First-principles data

crystal  symmetry  functional  result  observed
tetragonal KSn2Br5  #140  the RPA on the volume (on PBEsol's orbitals)  RPA equilibrium volume 31.04 Å³/atom  -
hexagonal SrBe3O4  #190  HSE06 hybrid DFT  computed E_g 5.75 eV  -
tetragonal CaZn4O5  #82  r2SCAN, averaged at 300 K  avg. m_h* 2.60 m_e  -
KTl(CN)4  Cmmm  r2SCAN meta-GGA  mean atomic volume 23.4 Å³/atom  KTl(CN)4 (I41/a): volume 21.34 Å³/atom (295 K, diffraction)